First-principles data

Crystal	Symmetry	System	Functional	Remark	Result	experiment
BiSb3S6	P21/m	-	HSE06 + spin-orbit coupling	-	S (undoped, τ ∝ 1/DOS, 600 K) -973 uV/K; S (undoped, τ ∝ 1/DOS, 900 K) -618 uV/K	-
BeCN2	I-4m2	(100) surface, 14.8 Å film	r²SCAN	-	E_vac − E_VBM 6.3 eV	-
rutile-type zirconium(IV) oxide	-	at 2 GPa	HSEsol	-	calculated minimum direct band gap 5.272 eV	ZrO2 (monoclinic, P21/c) at ambient pressure: smallest direct gap 5.3 eV (electron energy loss spectroscopy)
SrCoCuGe2	I-4m2	-	r²SCAN	-	Sr 4d contribution to N(EF) in states per eV per Sr atom 0.31; Co 3d contribution to N(EF) in states per eV per Co atom 1.07; Cu 3d contribution to N(EF) in states per eV per Cu atom 0.12; Ge 4s contribution to N(EF) in states per eV per Ge atom 0.032; Ge 4p contribution to N(EF) in states per eV per Ge atom 0.31	-
Pd3AuZn4	P4/mmm	-	PET-OMat-S (machine-learned potential)	-	enthalpy of formation -0.5 eV atom⁻¹	-
Fe4IrAl5	P4/mmm	-	GGA-PBEsol	-	net magnetization 0.3 μ_B/atom	-
ordered Hf0.75Zr0.25O2	P-1	temp. 600 K	r²SCAN	-	κ_lat 4.9 W/mK; lattice contribution to thermal conductivity in the isotopically pure limit 4.9 W/mK; κph with boundary scattering for 100 nm grains 3.9 W/mK; lattice thermal diffusivity 1.5 mm²/s; constant-volume volumetric heat capacity ρc_v 3.30 MJ/(m³ K); heat-capacity-weighted anharmonic linewidth-to-frequency ratio in percent 3.4	-
Ag2BiSbSe4	I-4m2	-	r²SCAN	-	resistivity–mean free path product along the worst axis 563 ×10⁻¹⁶ Ω m²	-
Ta4V2Ge3C3	C2/c	-	r²SCAN	-	density of states at the Fermi level 0.37 per eV per atom	-
CuPt-ordered InAs0.5P0.5	-	P_As, in the growth limit that most favours this defect	r²SCAN+rVV10 with HSE06 band edges	-	defect formation energy at the valence band maximum (q = 0) 0.14 eV	-
orthorhombic WP2(010)/orthorhombic MoP2(010) interface	-	-	r²SCAN+rVV10	-	work of separation W_sep 3.50 J/m2; minimum distance across the interface d_min 2.50 Å; Φ(WP2) − Φ(MoP2) 0.108 eV	-
CsZnBr3	C2/m	-	r²SCAN+rVV10	-	me* (19° from a*) 0.35 m_0; b-axis electron effective mass 0.37 m_0; effective electron mass at 19° to the c direction 0.44 m_0	-
beta-BaV2P4O14	-	F_O (site 5 of 7), on 1 of 28 sublattice sites	r²SCANh	-	calculated widest gap in the density of states around EF 1.629 eV; calculated occupied-unoccupied gap 0.175 eV; net spin magnetisation per cell 9 Bohr magnetons; largest local magnetic moment (spin contribution) 1.997 Bohr magnetons	-
BaCaMgAsP	Cmc21	V_As	r²SCAN+rVV10 with HSE06 band edges	further charges may be stable	unpaired electron number in the q = +2 state 1; unpaired electron number in the q = +1 state 0.00	-
indium gallium zinc oxide	P2/m	V_O-Zn_Ga complex, ordered mixed crystal	r²SCAN	-	metastable trap level Et − Ev (0/-1) 1.86 eV	-
YIr12B6	R-3m	-	r²SCAN	-	resistivity–mean free path product along the worst axis 18.1 ×10⁻¹⁶ Ω m²	-
Zr5Fe4Co	P4/mmm	-	r²SCAN	-	mean Bader charge on zirconium atoms 1.25 e; mean Bader charge on iron atoms -1.25 e; mean Bader charge on cobalt atoms -1.24 e	-
IrPt2Al2	P-3m1	at 20 GPa	GGA-PBEsol	-	electronic density of states near the Fermi level (within about 0.2 eV) 0.213 states/eV per atom	-
CuMo2O7	P2/c	-	r²SCAN+U+rVV10	-	enthalpy of formation -1.6 eV atom⁻¹	-
CsRbZn2SbP	P-3m1	2 + 2 superlattice	PET-OMat-S (machine-learned potential)	-	C44 10.65 GPa; Poisson's ratio (Voigt–Reuss–Hill average) 0.230; longitudinal wave velocity of the polycrystalline aggregate 3.414 km/s; transverse acoustic velocity vT in polycrystalline form 2.022 km/s; θD from elastic constants 209.2 K	-
mercury(II) telluride	P3221	+2.4% [11-20]/[0001] shear strain	HSE	-	lowest optical-branch frequency at the BZ center (negative for an imaginary mode) 16.28 cm⁻¹	-
Cs3Al2Sb3	P21/m	Sb_i	r²SCAN+rVV10 with HSE06 band edges	-	trap level Et − Ev (+1/0) 0.64 eV; trap depth Ec − Et (+1/0) 0.62 eV; trap level Et − Ev (0/-1) 0.82 eV; trap depth Ec − Et (0/-1) 0.44 eV	-
orthorhombic Sr2In2O5(100)/orthorhombic PbZrO3(001) interface	-	-	r²SCAN+rVV10	-	minimum distance across the interface d_min 1.95 Å	-
ordered TiGe0.75Si0.25(012) slab	P21/m	-	r²SCAN	-	work function φ 4.1 eV	-